Computed values

Formula & Symmetry & System & Theory & Remark & Result & experiment \\
\hline
delafossite CuInO2 & R-3m & at 3 GPa & DFT-PBEsol & - & shear modulus (Hill average) 35.94 GPa; Young's modulus (Hill average) 99.89 GPa; elastic constant C11 194.8 GPa; elastic constant C12 90.44 GPa; elastic constant C13 124.9 GPa & - \\
L11 PtCu & R-3m & at 10 GPa & DFT-PBEsol & - & mean Fermi velocity 7.704 10⁵ m/s; Drude plasma energy (mean over directions) 7.267 eV; Drude plasma energy (in the basal plane) 8.118 eV; resistivity times mean free path, ρλ (mean over directions) 7.888 10⁻¹⁶ Ω m²; resistivity times mean free path, ρλ (in the basal plane) 6.456 10⁻¹⁶ Ω m²; resistivity times mean free path, ρλ (along c) 14.18 10⁻¹⁶ Ω m² & - \\
Cs₂GeCl₆ & No. 225 & - & DFT-r2SCAN & - & density 3.328 g/cm³; mean distance to the nearest neighbour 2.615 Å; lattice constant a 10.32 Å; mean distance from the Ge site to its 6 nearest neighbours 2.316 Å & density = 3.45 g/cm³ ((NH4)2PtCl6 type, single crystal), a = 10.21 Å (I1_1) \\
rock-salt LaAs & No. 225 & - & PET-MAD-S 1.6 (machine-learned potential) & without LO-TO splitting & top optical phonon 135 cm-1 & - \\
rock-salt SrTe & No. 225 & - & DFT (LDA) & - & calculated band gap 1.40 eV & smallest direct gap = 3.6 eV (optical spectroscopy) \\
Tc₃B₄C & No. 187 & wavelength: 633, thickness: 10 & DFT-r2SCAN & - & least plasma energy over polarisations 4.39 eV; reflectance at 633 nm 44 %; plasmonic quality −ε1/ε2 at 633 nm 0.00; lightness L* 74; redness a* -3; yellowness b* -4 & - \\
RbHSe & P21/m & - & DFT-HSE06 & - & calculated least direct gap 3.64 eV & - \\
NbTeSe & No. 156 & - & DFT-r2SCAN & - & share of sunlight that a flat surface absorbs 57 %; plasmonic quality −ε1/ε2 at 633 nm 0.00; reflectance at 633 nm 38 %; transmittance of daylight through a film 10 nm thick 55 %; contrast of the reflectance between polarisations at 633 nm 13 points; ratio of the second-greatest to the greatest of the three principal plasma energies 1 & - \\